## AgCoS2 (R-3m), p-type carriers
HSE06+SOC results
Seebeck coefficient at 300 K and a carrier concentration of 1e+18 cm⁻³: 476 μV/K
Seebeck coefficient at 300 K and a carrier concentration of 1e+19 cm⁻³: 285 μV/K
Seebeck coefficient at 300 K and a carrier concentration of 1e+20 cm⁻³: 138 μV/K
Seebeck coefficient at 300 K and a carrier concentration of 1e+21 cm⁻³: 46 μV/K

## TiCoBeGa (F-43m)
r²SCAN shifted to the HSE06 gap results
direct absorption coefficient at 589 nm: 110 per μm
limiting efficiency of a 0.5-micrometre-thick solar cell based on the direct absorption spectrum: 8.0 %

## carbon bisulfide (CS2) (Pnma)
DFT-LDA results
remark: without LO-TO splitting
top zone-centre optical mode: 1558 cm-1
measured: CS2 (Cmce): highest zone-centre phonon = 1530 cm⁻¹ (ATR infrared)

## Zn4InAlO7 (P6_3/mmc), uniaxially strained by -1.6% along [1-100]
DFT-LDA results
theoretical minimum direct band gap: 1.398 eV

## ZnPbSn2S2Se2 (P2/m)
optB88-vdW results
ΔH_f: -0.50 eV per atom

## Y5Ru4Sn (P4/mmm)
r2SCAN meta-GGA results
DOS at E_F with SOC: 0.47 per eV per atom

## Ca2BiF (P4/nmm)
r²SCAN shifted to the HSE06 gap+SOC results
theoretical absorption onset energy minus bandgap: 0.59 eV
threshold energy for direct absorption of 10 per micrometer: 2.65 eV
direct absorption coefficient at 589 nm: 5.3 per μm
limiting efficiency of a 0.5-micrometre-thick solar cell based on the direct absorption spectrum: 17.1 %

## CaCrTeO6 (P-31c)
r2SCAN meta-GGA results
modulus of rigidity (G): 55.1 GPa
E-modulus: 142 GPa
Poisson ratio (ν): 0.29
ρ_calc: 4.65 g/cm³
K: 102 GPa
universal anisotropy: 0.97

## Cs2Ba3I8 (C2/m)
r²SCAN+rVV10 results
average Cs Bader charge: 0.84 e
average Ba Bader charge: 1.51 e
average I Bader charge: -0.78 e

## C3H6ClN3O4 (Cmc2_1)
r²SCAN+rVV10 results
average C Bader charge: 0.34 e
average H Bader charge: 0.27 e
average O Bader charge: -0.45 e
average N Bader charge: -0.03 e
average Cl Bader charge: -0.76 e

## FeRh5In4 (P4/mmm)
r2SCAN meta-GGA results
plasma energy ħω_p: 3.32 eV
rms electron group velocity at E_F: 4.49 ×10⁵ m/s
interconnect figure of merit ρλ: 23.3 ×10⁻¹⁶ Ω m²
lowest Drude plasma frequency: 2.41 eV
Drude plasma energy (maximum over directions): 3.70 eV
product of resistivity and electron mean free path along the most favourable axis: 19.9 ×10⁻¹⁶ Ω m²

## AgBi3S6 (P-1), uniaxially strained by +1.6% along [010]
optPBE-vdW results
softest optical mode frequency at q = 0 (negative if unstable): 26.79 cm-1

## rubidium cadmium trichloride (RbCdCl3) (Pnma), Cd-site In (In(Cd))
r²SCAN+rVV10 with HSE06 band edges results
remark: further charges may be stable
(+/-) level relative to the valence band maximum: 3.62 eV
(+/-) level's depth below the conduction band minimum: 1.50 eV

## CePtGa3 (I4mm)
r2SCAN meta-GGA results
volume scaling exponent of the magnetic moment: 1.03
K: 93.8 GPa

## cuprite Cu2O(110) on top of cubic ZnAl2O4(110)
r²SCAN+rVV10 results
work of separation: 1.69 J/m^2
minimum distance across the interface d_min: 1.80 angstrom
interface dipole: -0.249 eV

## RbTaH2Cl8 (P-1)
r²SCAN+rVV10 results
splitting of the top two valence bands: 0.01 eV

## CdCl2-type cadmium dibromide (R-3m), absolute temperature 300 K
r²SCAN+rVV10 results
cubic anharmonic force as a percentage of the harmonic force at classical thermal displacements: 25
percent of heat-carrying phonon scattering due to four-phonon processes: 10
percentage of lattice thermal conductivity from wave-like tunnelling: 5

## CsRbAg2Te2 (P-3m1), on the lattice of CsKAg2Te2
DD-r²SCANH results
theoretical band gap: 1.47 eV

## Cs2AgCaF6 (P4/mmm)
HSE06 hybrid DFT results
theoretical band gap: 0.00 eV

## layered perovskite K2SrTa2O7
r2SCAN meta-GGA results
effective mass of holes in the a–b plane: 2.7 m0
m_h* along c: 34 m0

## Ba2CuIn3 (Cm)
r2SCAN meta-GGA results
Ba 5d partial density of states at the Fermi level per eV per Ba atom: 0.74
Cu 3d partial density of states at the Fermi level per eV per Cu atom: 0.12
In 5s partial density of states at the Fermi level per eV per In atom: 0.051
In 5p partial density of states at the Fermi level per eV per In atom: 0.69

## orthorhombic lithium selenoindate, Se-site N (N(Se)), 4a site (0.08, 0.63, 0.38), most favorable growth conditions for the defect
r²SCAN+rVV10 with HSE06 band edges results
energy of formation for net charge +2 with the electron chemical potential at the VBM: 2.82 eV
energy of formation for net charge +1 with the electron chemical potential at the VBM: 3.21 eV
energy of formation for net charge 0 with the electron chemical potential at the VBM: 2.86 eV
energy of formation for net charge -1 with the electron chemical potential at the VBM: 3.86 eV

## As2Te5 (C2/m)
r²SCAN+rVV10 results
remark: metallic, and in good metals electrons carry most of the heat
K/G: 1.56
compressional wave velocity: 2.77 km/s
shear-wave speed c_s: 1.63 km/s
mean sound speed: 1.81 km/s
Debye characteristic temperature: 171 K
minimum lattice thermal conductivity κ_min: 0.34 W/(m·K)

## (110) BaLa2Cr2TiO9 surface (Cmmm), top layer a half layer of BaO, then CrO2, from the bulk band edges
r²SCAN+U results
conduction band minimum below the vacuum level: 1.15 eV

## Ba2SrGe2 (C2/c)
r2SCAN meta-GGA results
EFG tensor eigenvalue V_zz for Ba: 10.9 ×10²¹ V/m²
quadrupole asymmetry parameter for barium: 0.77
Ba NQCC (absolute value): 62.2 MHz
highest Ba NQR frequency: 34.1 MHz
EFG tensor eigenvalue V_zz for Sr: 4.71 ×10²¹ V/m²
quadrupole asymmetry parameter for strontium: 0.97

## MgHgO2 (R-3m)
r2SCAN meta-GGA results
ΔH_f: -1.70 eV per atom

## CaMgBiI (P-3m1), gap: HSE06, wavelength: 589, thickness: 500
r²SCAN+rVV10 with independent particles and HSE06's gap results
difference in optical absorption threshold between polarizations: 0.48 eV
absorption coefficient at 589 nm: 0.00 per μm
maximum theoretical power conversion efficiency (PCE) of a solar absorber layer 500 nm thick: 13.9 %
independent-particle electronic dielectric constant: 7.12

## Y3ONS2 (C2/m), N-site C (C(N))
r²SCAN with HSE06 band edges results
acceptor ionization energy (0/-): 1.86 eV
(0/-) level's depth below the conduction band minimum: 1.38 eV

## (110) Hf6Rh7Al16 surface (Fm-3m), top layer a half layer of Al, then 2 Hf
r2SCAN meta-GGA results
E_vac − E_F: 4.31 eV

## (110) YbNi4Au surface (F-43m), top layer YbNi2Au, then 2 Ni
r2SCAN meta-GGA results
E_vac − E_F: 3.67 eV

## Tl2TcBr2F4 (C2/m)
r²SCAN+rVV10 results
EFG tensor eigenvalue V_zz for Tl: 6.73 ×10²¹ V/m²
quadrupole asymmetry parameter for thallium: 0.99
EFG tensor eigenvalue V_zz for Tc: 12.4 ×10²¹ V/m²
quadrupole asymmetry parameter for technetium: 0.21
Tc NQCC (absolute value): 38.8 MHz
highest Tc NQR frequency: 6.44 MHz

## hexagonal PdTe(10-10) contact to cubic La2O3(110)
r²SCAN+rVV10 with HSE06 band edges results
remark: this method failed a lab check: a barrier's change between two metals on one substrate
n-type Schottky barrier height: 2.48 eV
p-type Schottky barrier height: 2.43 eV